DFT results

r²SCAN+rVV10 predicts that orthorhombic GaLa<sub>3</sub>Se<sub>6</sub> (Cmc2<sub>1</sub>) has a calculated least direct gap of 2.07 eV.
r²SCAN gives an IrGe/GaN (000-1) Schottky junction an interface energy of 1.57 J/m².
r²SCAN predicts that Cd substituting for Zn in tetragonal GeO<sub>8</sub>SnZn<sub>4</sub> (I-4m2) (1 in every 8 substituted) has a substitution energy of 1.10 eV.
MS-B86bl predicts that tetragonal Cu<sub>8</sub>Li (I4/mmm) has a density of states within about 0.2 eV of the Fermi level of 0.302 states/eV per atom.
r²SCAN predicts that monoclinic Ag<sub>3</sub>Pd<sub>6</sub>Te (P2<sub>1</sub>/m) has a density of 11.02 g/cm³, an energy above competing phases of 8 meV/atom, a cohesive energy of 3.70 eV/atom and a states at Fermi level of 0.40 per eV per atom.
r²SCAN gives orthorhombic AgLa<sub>4</sub>Ni<sub>2</sub> (Cmcm) a resistivity times mean free path along worst axis of 37.0 ×10⁻¹⁶ Ω m².
r²SCAN+rVV10 gives monoclinic Bi<sub>2</sub>DyRb<sub>3</sub>Te<sub>6</sub> (C2/m) a distance to the next valence band of 0.03 eV.
r²SCAN gives hexagonal ordered Mg<sub>0.625</sub>Hg<sub>0.375</sub> (P6<sub>3</sub>/mcm) a states at the Fermi level per eV per atom of its element (Hg 5d) of 0.006.
r²SCAN predicts that HfTa4Mn5 (P4/mmm) has a plasma frequency of 4.12 eV, a rms Fermi velocity of 4.90 ×10⁵ m/s, a resistivity times mean free path of 16.5 ×10⁻¹⁶ Ω m², a lowest plasma frequency of 3.56 eV, a highest plasma frequency of 4.37 eV and a resistivity times mean free path along best axis of 15.2 ×10⁻¹⁶ Ω m².
r²SCAN predicts that monoclinic BaO<sub>16</sub>Pd<sub>8</sub> (Pc) has a volume of 12.4 Å³/atom.
r²SCAN predicts that monoclinic HfP<sub>4</sub>Y<sub>2</sub>Zr (P2/m) has a mean interband ε2 from 800 to 2500 nm of 6.7.
r²SCAN predicts that orthorhombic Ba<sub>4</sub>Ir<sub>2</sub>O<sub>10</sub>Rh (Cmc2<sub>1</sub>) has a net moment of 0.06 μB/atom.
HSE06 predicts that C6H8N2O4S (P21/m) has a calculated band gap of 4.61 eV.
r²SCAN predicts that KTl(CN)4 (I41/a) has a field gradient Vzz (C) of -4.92 ×10²¹ V/m², a field gradient's asymmetry (C) of 0.05, a field gradient Vzz (N) of -9.05 ×10²¹ V/m², a field gradient's asymmetry (N) of 0.02, a quadrupole coupling size (N) of 4.47 MHz and a highest NQR line (N) of 3.38 MHz.
r²SCAN gives tetragonal Cr<sub>5</sub>Sb<sub>4</sub> (I4/m) a mean Bader basin volume (Cr) of 13.4 Å³ and a mean Bader basin volume (Sb) of 30.1 Å³.
PBEsol gives YCu2Si2 (I4/mmm) an energy of formation of -0.67 eV/atom.
r²SCAN+rVV10 gives glassy 73SnO<sub>2</sub>·21GeO<sub>2</sub>·6ZrO<sub>2</sub> (remark: a learned potential made the glass) a density of 5.914 g/cm³, a Young's modulus of 104.401 GPa, a mean coordination of the cations of 5.608, a mean bond length of 2.023 Å and a formation energy of -1.823 eV/atom.
r²SCAN gives orthorhombic AsC<sub>2</sub>Ti<sub>4</sub> (Cmcm) an energy of formation of -1.00 eV/atom.
r²SCAN gives the (0 0 1) surface plane of monoclinic MgO<sub>10</sub>P<sub>2</sub>Ti<sub>2</sub> (P2<sub>1</sub>/c) (terminated by Ti over 2 O) an empty surface states below conduction bottom of 0.45 eV and a tensile surface stress averaged over directions of 0.2 N/m.
r²SCAN gives VCu2Zn3 (P4/mmm) a field gradient Vzz (V) of 0.14 ×10²¹ V/m², a field gradient's asymmetry (V) of 0.00, a quadrupole coupling size (V) of 0.176 MHz, a highest NQR line (V) of 0.038 MHz, a field gradient Vzz (Cu) of 1.82 ×10²¹ V/m² and a field gradient's asymmetry (Cu) of 0.00.
r²SCAN gives monoclinic GaNiSr (C2/m) a volume of 21.6 Å³/atom.
r²SCAN predicts that monoclinic F<sub>8</sub>KPu<sub>2</sub> (C2/m) has a nearest neighbours (Pu–F) of 2.30 Å and a nearest neighbours (K–F) of 2.76 Å.
r²SCAN predicts that theta-Al<sub>2</sub>O<sub>3</sub> (T/K = 300) has a median free path (heat carriers) of 53 nm, a median speed (heat carriers) of 5.4 km/s and a median lifetime (heat carriers) of 9.1 ps.
PBEsol gives wurtzite PoZn (+1% biaxial strain parallel to (0001)) a volume of 31.4 Å³/atom. Measurements on unstrained PoZn (F-43m) find a volume of 31.39 Å³/atom (diffraction).
r²SCAN+rVV10 predicts that Ba2AgGa (R3m) has a reflectance (450 nm) of 46 %, a reflectance (550 nm) of 59 %, a reflectance (633 nm) of 62 % and a reflectance (650 nm) of 62 %.
r²SCAN gives Ir5Co (Amm2) (spins up-down-up-down) a density of states within about 0.4 eV of the Fermi level of 1.092 states/eV per atom and a largest spin moment on one atom of 1.951 μB.
r²SCAN gives tetragonal Al<sub>3</sub>Co<sub>2</sub>Pd (P4/mmm) an energy of formation of -0.64 eV/atom.
r²SCAN+U predicts that monoclinic CaNi<sub>3</sub>O<sub>14</sub>P<sub>4</sub> (P2<sub>1</sub>/c) has an elastic constant (C11) of 169 GPa, an elastic constant (C12) of 64.8 GPa, an elastic constant (C13) of 79.5 GPa, an elastic constant (C22) of 165 GPa, an elastic constant (C23) of 80.4 GPa and an elastic constant (C33) of 223 GPa.
r²SCAN+rVV10 gives the (1 1 2) surface plane of orthorhombic C<sub>4</sub>OsSc<sub>3</sub> (Immm) a work function of 3.71 eV.
r²SCAN gives tetragonal ordered Sn<sub>0.25</sub>Ge<sub>0.25</sub>Si<sub>0.5</sub> (I-42d) a distance to the next valence band of 0.00 eV.
r²SCAN predicts that Mg4Sn3 (Immm) has a states at the Fermi level per eV per atom of its element (Sn 5s) of 0.057 and a states at the Fermi level per eV per atom of its element (Sn 5p) of 0.42.
r²SCAN+rVV10 gives rhombohedral AuSb<sub>2</sub>Te (R-3m) an elastic constant (C11) of 99.9 GPa, an elastic constant (C12) of 46.6 GPa, an elastic constant (C13) of 70.4 GPa, an elastic constant (C33) of 97.0 GPa, an elastic constant (C44) of 34.8 GPa and an elastic constant (C14) of 20.3 GPa.